{"compound": "Np1 O5 P1 Tl1", "space_group": "C2/c, #15", "method": "r2SCAN+U", "V/N [Å^3/atom]": 16.0}
{"compound": "intermetallic Mg3Au4Al7", "space_group": "C2/m, #12", "method": "DFT-r2SCAN", "spectral width of the indefinite-permittivity range [eV]": 0.00, "⟨ε2^inter⟩ (800–2500 nm)": 57}
{"compound": "Cu1 Ge5 Ni4 Sc1 Ti4", "space_group": "R3m, #160", "method": "DFT-HSE06", "calculated Eg [eV]": 0.47}
{"compound": "Zn2WO5 (zinc tungsten oxide)", "space_group": "P21/c, #14", "method": "DFT-r2SCAN", "ρ [g/cc]": 6.90, "ΔE vs. competing phases [meV/atom]": 87, "E_coh per atom [eV atom⁻¹]": 5.07}
{"compound": "Ir1 P1 Se1", "space_group": "Pca21, #29", "system": "600 K", "method": "DFT-r2SCAN", "cutoff frequency for 50% of the phonon heat transport in 100 nm grains [1/cm]": 99, "cutoff frequency for 90% of the phonon heat transport in 100 nm grains [1/cm]": 156}
{"compound": "intermetallic ScTi2Ir9", "space_group": "P4/mmm, #123", "system": "Ag substitutional on Ir (site 1 of 4), dopant: Ag, 11.1%", "method": "DFT-PBEsol", "near-Fermi-level density of states (DOS, window half-width ≈ 0.4 eV) [states/eV per atom]": 0.771}
{"compound": "amorphous Fe0.66Co0.22B0.12", "method": "DFT-r2SCAN", "remark": "a learned potential made the glass; some cells are partly ordered", "harmonic heat capacity at 500 K [J g⁻¹ K⁻¹]": 0.465, "harmonic heat capacity at 600 K [J g⁻¹ K⁻¹]": 0.472}
{"compound": "intermetallic Zr3Au4Zn2", "space_group": "C2/m, #12", "method": "DFT-r2SCAN", "elastic modulus c44 [GPa]": 46.6, "elastic modulus c55 [GPa]": 65.4, "elastic modulus c66 [GPa]": 61.5, "elastic modulus c15 [GPa]": -30.4, "elastic modulus c25 [GPa]": -12.0, "elastic modulus c35 [GPa]": -8.6}
{"compound": "intermetallic Mg8RhIn2", "space_group": "Immm, #71", "method": "DFT-r2SCAN", "elastic modulus c11 [GPa]": 108, "elastic modulus c12 [GPa]": 35.1, "elastic modulus c13 [GPa]": 13.1, "elastic modulus c22 [GPa]": 69.1, "elastic modulus c23 [GPa]": 43.3, "elastic modulus c33 [GPa]": 82.1}
{"compound": "B2 Nb1 O6 Yb1", "space_group": "R-3, #148", "method": "DFT-r2SCAN", "electronic DOS at the Fermi energy [per eV per atom]": 0.52}
{"compound": "Ba2 Mg1 O6 Te1", "space_group": "Fm-3m, #225", "method": "a hybrid's calculation of manganese's light (HSE06 ΔSCF on r2SCAN+U's structure, scaled to measurement)", "Eem(Mn²⁺) [eV]": 2.227}
{"compound": "Ga5P4As", "space_group": "R3m", "method": "DFT-PBEsol", "lowest optical-branch frequency at the BZ center (negative for an imaginary mode) [1/cm]": 50.83}
{"compound": "Ho6MnBi2", "space_group": "P-62m", "method": "r2SCAN+rVV10", "bulk modulus B0 [GPa]": 60}
{"compound": "PdAuF5 (palladium gold fluoride)", "space_group": "C2/c, #15", "method": "DFT-r2SCAN", "ρ [g/cc]": 6.02}
{"compound": "Co2 Li1 Rh4 Sn3 Ti2", "space_group": "P-3m1, #164", "system": "double counting: fixed, bands: pbesol, kelvin: 600", "method": "PBEsol+DMFT at 600 K with a fixed double counting", "magnetic-ion contribution to the states at the poorer edge of the DMFT gap (0 if there is no gap or a wide band sets it) [%]": 0.00}
{"compound": "C30H22Cl2CuN2O12", "space_group": "P-1, #2", "method": "r2SCAN+rVV10", "electric field gradient Vzz at N [×10²¹ V/m²]": -6.49, "nitrogen electric field gradient (EFG) asymmetry parameter": 0.61, "abs(CQ) for N [MHz]": 3.21, "frequency of the uppermost N NQR line [MHz]": 2.90, "electric field gradient Vzz at Cu [×10²¹ V/m²]": -10.8, "copper electric field gradient (EFG) asymmetry parameter": 0.49}